First-principles data

Q: What does DFT-r2SCAN give for YNiGe₃ [No. 107]?
A: The energy above the ground-state hull is 111 meV atom⁻¹, the cohesive energy is 4.58 eV/atom, the D(E_F) is 0.20 per eV per atom, the unrenormalised electronic heat capacity coefficient is 2.30 mJ/(mol K²) and the ρ_calc is 6.83 g/cm³.
When YNiGe3 (Cmmm) is measured, the Sommerfeld coefficient is 3.6 mJ/(mol K²) (from the heat capacity, on a single crystal).

Task: estimate the PBEsol+DMFT result for a (110) slab of L21 TiFe₂Ga (4.1 Å thick film).
Answer: γ_el 32.144 mJ/(mol K²)

Task: estimate the r²SCAN+rVV10 result for Bi₃Se₄ [No. 65].
Answer: energy above the ground-state hull 89 meV atom⁻¹, cohesive energy 2.96 eV/atom, D(E_F) 0.39 per eV per atom, unrenormalised electronic heat capacity coefficient 6.44 mJ/(mol K²), ρ_calc 7.49 g/cm³ and DFT+SOC formation energy -0.272 eV/atom
As measured, Bi3Se4 (R-3m) has a formation enthalpy of -204.5 kJ/mol (powder, 298 K, EMF of concentration cells).

Q: What does DFT-r2SCAN give for Ni₅PdAl₆ [No. 65]?
A: The energy above the ground-state hull is 23 meV atom⁻¹, the cohesive energy is 4.77 eV/atom, the D(E_F) is 0.38 per eV per atom, the unrenormalised electronic heat capacity coefficient is 10.7 mJ/(mol K²) and the ρ_calc is 6.38 g/cm³.

Q: What does DFT-r2SCAN give for InSe₂ [No. 63]?
A: The energy above the ground-state hull is 77 meV atom⁻¹, the cohesive energy is 2.98 eV/atom, the D(E_F) is 0.16 per eV per atom, the unrenormalised electronic heat capacity coefficient is 1.14 mJ/(mol K²) and the ρ_calc is 6.11 g/cm³.

Q: What does r²SCAN+U give for K₂Ni₃F₈ [No. 12]?
A: The constant-volume heat capacity at 50 K is 53 J/(mol K), the constant-volume heat capacity at 100 K is 139 J/(mol K), the constant-volume heat capacity at 200 K is 242 J/(mol K), the constant-volume heat capacity at 298 K is 281 J/(mol K), the constant-volume heat capacity at 600 K is 312 J/(mol K) and the constant-volume heat capacity at 1000 K is 320 J/(mol K).

Q: What does r²SCAN+rVV10 give for AgPdTe₃ [No. 2]?
A: The energy above the ground-state hull is 57 meV atom⁻¹, the cohesive energy is 3.20 eV/atom, the D(E_F) is 0.37 per eV per atom, the unrenormalised electronic heat capacity coefficient is 4.40 mJ/(mol K²), the ρ_calc is 7.64 g/cm³ and the DFT+SOC formation energy is -0.174 eV/atom.

Q: What does DFT-r2SCAN give for Ru₂GaAl [No. 225]?
A: The lowest ω_opt(Γ) (< 0 if imaginary) is 178.7 cm⁻¹, the linear CTE α_avg (300 K) is 8.606 ppm/K, the Grüneisen constant γ at 300 K is 2.013, the heat capacity at 300 K under constant pressure is 94.80 J/(mol K) and the 298.15 K entropy is 114.80 J/(mol K).

Q: What does r²SCAN, harmonic give for PtAs [No. 164]?
A: The upper-to-lower edge frequency ratio of the lowest phonon band gap (r2SCAN, 1 if no gap) is 1.21, the r2SCAN zero-point vibrational energy is 29.3 meV atom⁻¹ and the DFT (r2SCAN) vibrational entropy at T = 298 K is 70.8 J/(mol K).

Task: estimate the PET-OMAD-S (machine-learned potential) result for SrMg₅Bi₄ [No. 164].
Answer: lowest ω_opt(Γ) (< 0 if imaginary) 34.43 cm⁻¹, linear CTE α_avg (300 K) 22.35 ppm/K, Grüneisen constant γ at 300 K 1.805, heat capacity at 300 K under constant pressure 248.6 J/(mol K) and 298.15 K entropy 433.4 J/(mol K)

Q: What does DFT-r2SCAN give for Er₂Cr₂C₃ [No. 12]?
A: The energy above the ground-state hull is 0.0 meV atom⁻¹, the D(E_F) is 0.37 per eV per atom, the unrenormalised electronic heat capacity coefficient is 6.09 mJ/(mol K²), the ρ_calc is 8.59 g/cm³ and the net magnetisation without the 4f contribution is 0.00 μB per formula unit.

Task: estimate the DFT-r2SCAN result for CoRuGaAl [No. 216].
Answer: energy above the ground-state hull 32 meV atom⁻¹, cohesive energy 4.82 eV/atom, D(E_F) 0.27 per eV per atom, unrenormalised electronic heat capacity coefficient 2.48 mJ/(mol K²) and ρ_calc 8.50 g/cm³

Q: What does DFT-r2SCAN give for ScRuPdSn [No. 216]?
A: The energy above the ground-state hull is 57 meV atom⁻¹, the cohesive energy is 5.08 eV/atom, the D(E_F) is 0.74 per eV per atom, the unrenormalised electronic heat capacity coefficient is 6.96 mJ/(mol K²), the ρ_calc is 9.18 g/cm³ and the DFT+SOC formation energy is -0.650 eV/atom.

Task: estimate the DFT-r2SCAN result for Ni₃Rh₂B₂ [No. 12].
Answer: energy above the ground-state hull 36 meV atom⁻¹, cohesive energy 5.56 eV/atom, D(E_F) 0.92 per eV per atom, unrenormalised electronic heat capacity coefficient 15.12 mJ/(mol K²) and ρ_calc 9.55 g/cm³

Q: What does DFT-r2SCAN give for LaMgAu₂Ga₂ [No. 164]?
A: The energy above the ground-state hull is 24 meV atom⁻¹, the cohesive energy is 3.74 eV/atom, the D(E_F) is 0.47 per eV per atom, the unrenormalised electronic heat capacity coefficient is 6.60 mJ/(mol K²), the ρ_calc is 9.29 g/cm³ and the DFT+SOC formation energy is -0.733 eV/atom.

Task: estimate the r²SCAN+rVV10 result for Ba₆IrP₂Br₃ [No. 12].
Answer: phonon contribution to the entropy (T = 50 K) 112 J/(mol K), phonon contribution to the entropy (T = 100 K) 259 J/(mol K), phonon contribution to the entropy (T = 200 K) 445 J/(mol K), phonon contribution to the entropy (T = 298 K) 560 J/(mol K), phonon contribution to the entropy (T = 600 K) 768 J/(mol K) and phonon contribution to the entropy (T = 1000 K) 919 J/(mol K)